Compound & Space group & Case & lab value & Functional & Remark & Result \\
\hline
Sr$_{3}$Bi$_{2}$Fe$_{2}$O$_{9}$ & #12 & - & - & r²SCAN+U & - & magnetic moment 0.00 μB/atom \\
CsBeI3 & Immm & - & - & HSE06 & - & calculated band gap 4.96 eV \\
Hf7Rh8Hg3Cd2 & P4/mmm & - & - & r²SCAN+rVV10 & - & magnetic moment 0.00 μB/atom \\
K$_{2}$(NO$_{3}$)(N$_{3}$) & #38 & - & - & r2SCAN & - & magnetic moment 0.00 μB/atom \\
NaCuSn4Te5 & I-4 & - & - & r2SCAN & - & density 5.94 g/cm³; energy above competing phases 39 meV/atom; cohesive energy 2.99 eV/atom \\
SrPt2Ge2 & I4/mmm & - & - & r2SCAN & - & formation energy -0.79 eV/atom \\
MgIn2 & Cmmm & - & - & PBEsol with the coupling to phonons & - & Sommerfeld coefficient γ 4.42 mJ/(mol K²) \\
AgAu$_{3}$O$_{6}$ & #1 & - & - & r²SCAN+rVV10 & - & magnetic moment 0.00 μB/atom \\
GaV2O4 & I41md & - & - & r²SCAN+U & - & largest altermagnetic splitting 0.33 eV; mean altermagnetic splitting 0.049 eV \\
YSc$_{2}$SbO$_{4}$ & #123 & - & - & PBE & - & magnetic moment 0.00 μB/atom \\
rhombohedral RbGeI3 & R3m & - & - & r²SCAN+rVV10 & without LO-TO splitting & highest zone-center phonon 131 cm-1 \\
cubic CdS & #216 & -1.2% (001) biaxial strain & unstrained CdS (P63mc): electron mass 0.2 m_e (300 K) & revTPSS & - & electron effective mass 0.13 m_e \\
CaCd2P2 & P-3m1 & +2.4% biaxial strain in the (0001) plane & unstrained CaCd2P2 (P-3m1): volume 22.28 Å³/atom (diffraction) & LDA & - & volume 21.5 Å³/atom \\
V$_{5}$O$_{8}$ & #2 & - & - & r²SCAN+U & - & formation energy -2.50 eV/atom \\
Ba$_{2}$Mn$_{2}$O$_{5}$ & #63 & - & - & r²SCAN+U & - & density 5.83 g/cm³; energy above competing phases 19 meV/atom \\
CsSn$_{2}$Br$_{5}$ & #46 & - & - & r2SCAN & - & electronic permittivity 4.41 \\
BaMoO2 & P4/mmm & - & - & r²SCAN+U & - & volume 16.7 Å³/atom \\
Dion–Jacobson phase CsSr$_{2}$Nb$_{3}$O$_{10}$ & - & - & volume 14.71 Å³/atom (diffraction) & r2SCAN & - & volume 15.0 Å³/atom \\
bct-BN & - & - & BN (cubic (β), F-43m): density 3480 kg/m³ & vdW-DF-cx & - & density 3.32 g/cm³; energy above competing phases 118 meV/atom \\
ordered In$_{0.25}$Al$_{0.75}$P & #6 & 1.5 GPa & - & GLLB-SC & - & hole mass (harmonic mean over directions) 0.438 m_e \\
delafossite LuAgO2 & R-3m & - & - & r²SCANh & - & formation energy -2.49 eV/atom \\
CoNiSiP & #129 & - & - & r2SCAN & - & bulk modulus 195 GPa \\
Sc$_{2}$WAlC$_{2}$ & #194 & - & - & r2SCAN & - & magnetic moment 0.00 μB/atom \\
CuSnF8 & Cmmm & - & - & optB86b-vdW & the magnetic order is undecided & magnetic moment 0.10 μB/atom \\
Ta$_{2}$PtAl$_{5}$ & #123 & - & - & EAM (force field) & doubtful: it relaxed to a cell whose proportions differ from the given one's by over 8%; without LO-TO splitting & highest zone-center phonon 299 cm-1 \\
Eu$_{2}$NiCuAs$_{2}$ & #44 & - & - & r2SCAN & - & volume 20.4 Å³/atom \\
KLa$_{2}$CuTeS$_{3}$ & #63 & - & - & r2SCAN & - & volume 28.8 Å³/atom \\
ZrNF & #62 & - & - & r²SCAN+D4 & - & density 5.75 g/cm³; energy above competing phases 35 meV/atom \\
YBO$_{3}$ & #167 & - & - & r2SCAN & without LO-TO splitting & highest zone-center phonon 1242 cm-1 \\
RbCuH$_{2}$ & #15 & - & - & HSE06 with spin-orbit coupling & - & calculated band gap 2.47 eV \\
AlN & - & +1.5% (0001) biaxial strain & - & MEAM (force field) & - & energy relative to the unstrained cell 4.934 meV/atom; mean in-plane stress, positive in tension 4.763 GPa \\
TlHgF$_{3}$ & #62 & ISPIN = 1 & - & r²SCAN+rVV10 & - & density 8.76 g/cm³; cohesive energy 2.90 eV/atom \\